Calculated properties

Ba1 Ga1 Pt1 [P4/nmm] by r2SCAN -> D(E) averaged from about 0.2 eV below to about 0.2 eV above EF 0.595 states/eV per atom
CuCd2V2O8 [P-1] by r2SCAN shifted to the HSE06 gap -> static refractive index n(0) 2.04, ε∞ 4.15, refractive index n (λ = 589 nm) 2.10, optical birefringence (λ → ∞) 0.138, Δn(589 nm) 0.167, Abbe coefficient 24
Ga16 Ir7 Zr6 [Fm-3m] by r2SCAN -> nearest-neighbour bond length d(Ir–Ga) 2.53 Å, nearest-neighbour bond length d(Zr–Ga) 2.75 Å
Ba1 Ga1 Ge1 [P63/mmc], (10-10) surface plane, top layer a half-occupied layer of Ba, then GaGe by r2SCAN -> isotropic part of the surface stress tensor (positive for tension) 0.6 N/m
C4H4O2 [P21], at 1 GPa by HSE06+D3 -> cell parameter a 3.695 Å, lattice constant b 6.926 Å, cell length c 7.552 Å, crystallographic density Dx 1.477 g/cm^3, mean nearest-neighbour (NN) spacing 1.124 Å, minimum distance from O to its nearest neighbors 1.011 Å [experiment: C4H4O2 (P21): a = 7.887, b = 7.121, c = 3.937 Å (single crystal, single-crystal X-ray diffraction, on the paper's own axes)]
Cu10 Ge3 [P63/m] by r2SCAN -> average QTAIM charge of Cu 0.02 e, average QTAIM charge of Ge -0.08 e
Cd1 Cu2 S3 Se1 Si1 [Pmn21], temperature: 600, bands: hse06, carriers: electrons, doping: 19 by strained cells' levels (r2SCAN, without spin-orbit coupling) -> conduction-band deformation potential 5.9 eV
B1 Cl1 [P42/nmc], at 1.5 GPa by r2SCAN+D3(BJ) -> lowest ω_opt(Γ) (< 0 if imaginary) 28.66 cm-1
As1 N1 Sr3 [Pnma] by HSE06 -> calculated minimum direct band gap 1.56 eV
MgVSi2O6 [C2/c] by r2SCAN+U -> E_form -2.94 eV atom⁻¹
divanadium carbide [P-31m] by SOGGA11 -> lowest ω_opt(Γ) (< 0 if imaginary) 180.9 cm-1
Al3 La6 Zn1 [P21/m] by r2SCAN -> average QTAIM charge of La 0.84 e, average QTAIM charge of Zn -1.29 e, average QTAIM charge of Al -1.25 e
lanthanum niobate [P21/c] by r2SCAN+rVV10 -> bulk elastic modulus 135 GPa [experiment: LaNbO4 (C2/c): bulk modulus 111 GPa (high-pressure study to 3.3 GPa)]
Ni5 O24 P6 V1 [R3] by HSE06 -> calculated band gap 0.85 eV
Ge1 P2 Zr6 [P-62m] by r2SCAN -> λ_dip (reflectance) 410 nm, reflectivity at the dip wavelength 34 %
Si3CS8 [C2] by PBEsol -> S-wave velocity of the polycrystalline material 2.346 km s⁻¹, elastic-constant Debye temperature TD 270.8 K
TiRu2P3 [Pnma] by r2SCAN+rVV10 -> E_form -0.81 eV atom⁻¹
Al1 Au1 Sn1 Te4 [I-4], temperature: 600, bands: hse06, carriers: holes, doping: 19 by AMSET without the carriers' screening of phonons (r2SCAN's bands fitted to HSE06's, with spin-orbit coupling) -> S (AMSET, p = 10¹⁹ cm⁻³, T = 600 K) 243 μV K⁻¹
F5 Ni1 Sc1 [C2/c], at 300 K by r2SCAN+U -> Λ_median of heat-carrying phonons 6.8 nm, median vg (heat carriers) 3.2 km s⁻¹, median τ of heat-carrying phonons 1.9 ps
Pd1 Sb1 Y1 [P63mc] by r2SCAN -> Y 4d PDOS at EF (states/eV/Y atom) 0.13, Pd 4d PDOS at EF (states/eV/Pd atom) 0.028, Sb 5s PDOS at EF (states/eV/Sb atom) 0.003, Sb 5p PDOS at EF (states/eV/Sb atom) 0.053
Fe(110) on TiC(001) (rock salt structure) by r2SCAN+rVV10 -> interfacial work of separation 3.55 J m⁻², metal–substrate work of adhesion Wa (not exceeding 2σ_metal) 3.55 J m⁻², contact angle θ 75 degrees, separation between the metal and substrate slabs 1.74 Å
ordered Hg0.375Zn0.625S0.5Te0.5 [Pm], neutral Hg interstitial, 32-atom cell, from the pure elements by r2SCAN -> defect formation enthalpy ΔHf 2.18 eV
HgAl4As4S [R3m] by r2SCAN -> average volume per atom 23.4 Å3/atom
Cu3 Ni2 Ru2 [R3m], (11-20) surface plane, 6.4 Å film by PBEsol -> calculated band gap 0.00 eV